Simulation summary

Within r2SCAN+rVV10, tetragonal Ca2LaBi5 (I4/mmm, no. 139) is found to have a mean Bader atomic volume of calcium of 15.8 Å³, a mean Bader atomic volume of lanthanum of 24.0 Å³ and a mean Bader atomic volume of bismuth of 38.1 Å³.
Within DFT-r2SCAN, AgNb2F11 (Ibam) is found to have an electron effective mass of 7.20 m0.
CaPtP (I41md) was studied in DFT-HSE06, where its lowest zone-centre optic mode frequency (negative when imaginary) equals 90.74 cm-1.
Electron transport in pyrochlore cadmium pyrotantalate was studied in HSE06+SOC, where its 600 K Seebeck coefficient when doped to 1e+18 carriers per cubic centimeter equals -450 μV/K, its 600 K Seebeck coefficient when doped to 1e+19 carriers per cubic centimeter equals -256 μV/K and its 600 K Seebeck coefficient when doped to 1e+20 carriers per cubic centimeter equals -96 μV/K.
Within DFT-r2SCAN, Sr2Mg15Ag2 (R-3m) is found to have a ρλ along the worst axis of 21.4 ×10⁻¹⁶ Ω m².
Within r2SCAN with HSE06 band edges, a crystalline Ni3Pd gate electrode on HfO2, with 2 O/nm² at the interface (remark: a learned potential made the glass; doubtful) is found to have a hole Schottky barrier of 3.02 eV.
tetragonal Li2MnSiSe4 (I-42m, no. 121) ((001) biaxial strain, ε = +2.25%) was studied in r2SCANh, where its net magnetic moment μ equals 0.62 Bohr magnetons per atom.
Janus SnSSe (P3m1) (+3% uniaxial strain along [11-20]) was studied in r2SCAN+rVV10, where its average volume per atom equals 25.0 Å³ per atom.
tetragonal EuZn11 (I41/amd, no. 141) was studied in DFT-r2SCAN, where its Eu 5d projected DOS at the Fermi level (states/eV per Eu atom) equals 0.44, its Eu 4f projected DOS at the Fermi level (states/eV per Eu atom) equals 0.47 and its Zn 3d projected DOS at the Fermi level (states/eV per Zn atom) equals 0.004.
Within DFT-r2SCAN, a neutral As-on-P antisite (site 1 of 3) in In7NP3As3 (Imm2) (28-atom cell, from the pure elements) is found to have a ΔE_f of 0.01 eV.
Within DFT-r2SCAN, Sc6IrGe2 (P-62m) is found to have a magnetisation μ_0M of 0.10 T and a P(E_F) of 73 %.
orthorhombic Sr2Pd2GaAl (Ibam, no. 72) was studied in DFT-r2SCAN, where its electron occupation of the 3p subshell per aluminum atom equals 2.2 and its occupied Al 3p band centre relative to E_F equals -2.91 eV.
tetragonal Cs4HSeBr (I4mm, no. 107) was studied in r2SCAN+rVV10 shifted to the HSE06 gap, where its refractive index in the long-wavelength limit equals 1.83, its electronic dielectric constant equals 3.34, its real refractive index (589 nm) equals 1.90, its long-wavelength birefringence equals 0.004, its birefringence at 589 nm equals 0.009 and its reciprocal dispersive power equals 13.
Within DFT-r2SCAN, monoclinic Hf4AgSi4 (C2/m, no. 12) is found to have an Im ε_inter at ħω = 3 eV of 14 and an Im ε_inter at ħω = 5 eV of 12.
Within DFT-r2SCAN, orthorhombic HfZrAs (Pnma, no. 62) is found to have a ρλ along the worst axis of 27.9 ×10⁻¹⁶ Ω m².
monoclinic C4H6N11NaO2 (C2/c, no. 15) was studied in r2SCAN+rVV10, where its electron occupation of the 2p subshell per carbon atom equals 2.2, its carbon 2p band centre (filled states only, valence band top at zero) equals -5.97 eV, its electron occupation of the 2p subshell per oxygen atom equals 5.1, its oxygen 2p band centre (filled states only, valence band top at zero) equals -3.79 eV, its electron occupation of the 2p subshell per nitrogen atom equals 3.2 and its nitrogen 2p band centre (filled states only, valence band top at zero) equals -4.45 eV.
tetragonal Mn4Fe2PbAs (P-4m2, no. 115) was studied in DFT-r2SCAN (remark: doubtful: it includes the strain energy of another functional's geometry), where its E_form equals 0.36 eV/atom.
Within r2SCAN, harmonic, tetragonal zirconium(IV) silicate (ZrSiO4) (I41/amd, no. 141) is found to have a lowest optical phonon frequency ω_opt(Γ) in r2SCAN (< 0 if imaginary) of 138 cm-1, a highest Γ-point phonon frequency without LO-TO splitting (r2SCAN) of 1011 cm-1, a lowest r2SCAN phonon frequency at zone-boundary points q = G/2 (negative if imaginary) of 101 cm-1, a frequency of the leading phonon instability in r²SCAN (negative, 0 if no mode is unstable) of 0 cm-1, a max. phonon freq. (r2SCAN) of 1107 cm-1 and a first moment of the normalized r2SCAN phonon density of states of 477 cm-1. Measurements on it find a highest zone-centre phonon of 1008 cm⁻¹ (zircon, tetragonal, Raman spectroscopy).
Within DFT-r2SCAN, LiAgS4O14 (P-1) is found to have an E_form of -1.24 eV/atom.
a monoclinic Ca2CuF8(110) slab (C2/m, no. 12) (outermost layer F, subsurface Cu and, on the other side, outermost layer F, subsurface F and Ca) was studied in DFT-r2SCAN (remark: The electron affinity lies outside the usual range, so it may be wrong), where its mean specific surface energy equals 0.59 J/m², its occupied surface-state energy relative to the VBM equals 0.23 eV and its mean tensile surface stress averaged over in-plane directions equals 0.6 N/m.
monoclinic BaSbBr (P21/m, no. 11) was studied in r2SCAN+rVV10, where its Ba-site V_zz equals -3.05 ×10²¹ V/m², its EFG asymmetry parameter η at the Ba site equals 0.73, its absolute value of eQV_zz/h at the barium nucleus equals 17.4 MHz, its position of the highest-frequency peak in the barium NQR spectrum equals 9.43 MHz, its Sb-site V_zz equals -49.2 ×10²¹ V/m² and its EFG asymmetry parameter η at the Sb site equals 0.18.
Within DFT-HSE06, orthorhombic NaSrLaZn3O6 (Pna21, no. 33) is found to have a computed band-gap energy of 3.71 eV.
Within mBEEF, Si substituting for As in RuAsTe (P-1) (1 in 12) is found to have a computed width of the largest electronic gap close to E_F of 1.020 eV and a computed electronic gap between occupied and empty levels of 0.000 eV.
Within DFT-r2SCAN, monoclinic Zn4BeO5 (P21/c, no. 14) is found to have a computed band-gap energy of 2.05 eV.
Within DFT-r2SCAN, the boron-beryllium pair (B_C–Be_Si) in 4H-carborundum (P63mc, no. 186) (remark: B_C–Be_Si can rearrange into a lower defect) is found to have a (-1/-2) level relative to the valence band maximum of 1.61 eV and a (-2/-3) level relative to the valence band maximum of 2.65 eV.
a cubic LaCu7O12(110) slab (Im-3, no. 204) (outermost layer 2 O, subsurface O) was studied in DFT-r2SCAN, where its work function equals 6.16 eV.
Within r2SCAN+U, tetragonal Cs2NaPuCl6 (I4/m, no. 87) is found to have an average volume per atom of 32.4 Å³ per atom.
Within DFT-r2SCAN, Hf3Zr (Imm2) is found to have a bulk modulus B of 107 GPa.
Within r2SCANh, triclinic LuBi17In6O36 (P1, no. 1) is found to have a computed fundamental gap including spin–orbit effects of 3.05 eV, a crystal density of 8.48 g/cm³ and an energy above the convex hull of competing phases of 70 meV atom⁻¹.
Hf4ZnPN2 (P-6m2) was studied in DFT-r2SCAN, where its 11 component of the elastic stiffness tensor in Voigt notation equals 321 GPa, its 12 component of the elastic stiffness tensor in Voigt notation equals 90.7 GPa, its 13 component of the elastic stiffness tensor in Voigt notation equals 105 GPa, its 33 component of the elastic stiffness tensor in Voigt notation equals 294 GPa and its 44 component of the elastic stiffness tensor in Voigt notation equals 123 GPa.
Within DFT-r2SCAN, a neutral Ta-on-Hf antisite (site 3 of 3) in Hf3Zr2TaN6 (P3m1) (48-atom cell) is found to have a mean outward relaxation of the nearest neighbours around the defect of -0.027 Å and a maximum change in position of a host atom of 0.041 Å.
Within MS2, tetragonal ScPd2Ag (P4/mmm, no. 123) (with the lattice vectors of ScPd2Cu) is found to have a DOS near E_F (about ±0.2 eV) of 0.160 states/eV per atom and a ⟨v_F⟩ of 4.220 10⁵ m/s.